First-principles data

PBEsol gives Y<sub>3</sub>Te<sub>2</sub>Se<sub>2</sub> [C2/m, no. 12] a volume per atom of 28.3 Å³/atom.
r2SCAN gives ZnSrAsH [P3m1, no. 156] a volume per atom of 18.6 Å³/atom.
r2SCAN gives Zr<sub>8</sub>N<sub>5</sub> [R-3m, no. 166] a volume per atom of 15.0 Å³/atom.
r2SCAN+rVV10 gives the random-alloy phase of Pb<sub>0.889</sub>Mg<sub>0.111</sub>Se [Fm-3m, no. 225] a volume per atom of 28.1 Å³/atom.
optB88-vdW gives GaAuSeTe [P-6m2, no. 187] a volume per atom of 28.8 Å³/atom.
MACE-MPA-0 (machine-learned potential) predicts that Cu<sub>4</sub>Ag<sub>3</sub>Pt [Pmm2, no. 25] has a volume per atom of 14.8 Å³/atom.
r2SCAN gives Sn<sub>2</sub>Au<sub>2</sub>Ni<sub>3</sub> [R-3m, no. 166] a volume per atom of 15.7 Å³/atom.
PET-OMAD-S (machine-learned potential) gives MoTa<sub>5</sub>Ti<sub>2</sub> [I4/mmm, no. 139] a volume per atom of 16.9 Å³/atom.
r2SCAN predicts that IrYLa<sub>2</sub>Ca [P4/mmm, no. 123] has a volume per atom of 36.2 Å³/atom.
r2SCAN gives RhMoTaTi [F-43m, no. 216] a volume per atom of 15.6 Å³/atom.
LDA gives ZrHf<sub>2</sub>SeTe<sub>5</sub> [P3m1, no. 156] a volume per atom of 26.7 Å³/atom.
MACE-MPA-0 (machine-learned potential) gives IrAlLi<sub>2</sub>O<sub>4</sub> [P2/m, no. 10] ((100) in-plane biaxial strain of -2%) a volume per atom of 8.8 Å³/atom.
r2SCAN gives Mg6In2Ga [C2/m] a volume per atom of 22.0 Å³/atom.
optB88-vdW gives CuCrO2 [R-3m] a volume per atom of 10.9 Å³/atom. Measurements on it find a volume of 10.91 Å³/atom (diffraction).
r2SCAN gives HfSi<sub>4</sub>C<sub>5</sub> [R3m, no. 160] a volume per atom of 11.4 Å³/atom.
r2SCAN+rVV10 predicts that Ag2BeSiS4 [#82] has a volume per atom of 18.9 Å³/atom.
PBEsol predicts that AlB2-type ScB<sub>2</sub> (+1.5% uniaxial deformation along [0001]) has a volume per atom of 10.0 Å³/atom. In experiments on unstrained ScB2 (P6/mmm), the volume is 10.08 Å³/atom (diffraction).
PET-MAD-S 1.6 (machine-learned potential) gives TiNb2AlC2 [P63/mmc] a volume per atom of 13.0 Å³/atom.
HSE06 gives NiRu<sub>3</sub>Zr<sub>2</sub>Si<sub>3</sub> [Amm2, no. 38] a volume per atom of 14.6 Å³/atom.
r2SCAN predicts that Cu<sub>5</sub>PtPd<sub>6</sub> [Cmmm, no. 65] has a volume per atom of 13.6 Å³/atom.
r2SCAN+rVV10 predicts that MnNiSe<sub>2</sub> [P-4m2, no. 115] has a volume per atom of 20.8 Å³/atom.
r2SCAN gives Al<sub>4</sub>Ga<sub>5</sub>Zn [I4, no. 79] a volume per atom of 17.9 Å³/atom.
r2SCAN gives InAgPtPd [F-43m, no. 216] a volume per atom of 16.7 Å³/atom.
r2SCAN gives Al<sub>4</sub>ZrSc [F-43m, no. 216] a volume per atom of 17.7 Å³/atom.
PET-OMat-S (machine-learned potential) gives In<sub>2</sub>MgP<sub>2</sub> [P6<sub>3</sub>/mmc, no. 194] a volume per atom of 23.4 Å³/atom.
r2SCAN gives Hg<sub>3</sub>CdCa<sub>4</sub>Ge<sub>4</sub> [I-42m, no. 121] a volume per atom of 24.0 Å³/atom.
HSE06 gives Ga<sub>3</sub>Sc<sub>4</sub>N<sub>7</sub> [R3m, no. 160] a volume per atom of 10.5 Å³/atom.
r2SCAN gives Au4ZnAl [C2/c] a volume per atom of 17.1 Å³/atom.
r2SCAN predicts that GaFe<sub>2</sub> [Pnma, no. 62] has a volume per atom of 12.4 Å³/atom.
r2SCAN gives Y4B [Cmcm] a volume per atom of 27.4 Å³/atom.
HSE06 gives LaAlTa2O8 [P2] a volume per atom of 12.1 Å³/atom.
PET-OMat-S (machine-learned potential) predicts that NiInF<sub>6</sub> [R-3, no. 148] (-1.5% uniaxial deformation along [0001]) has a volume per atom of 13.7 Å³/atom.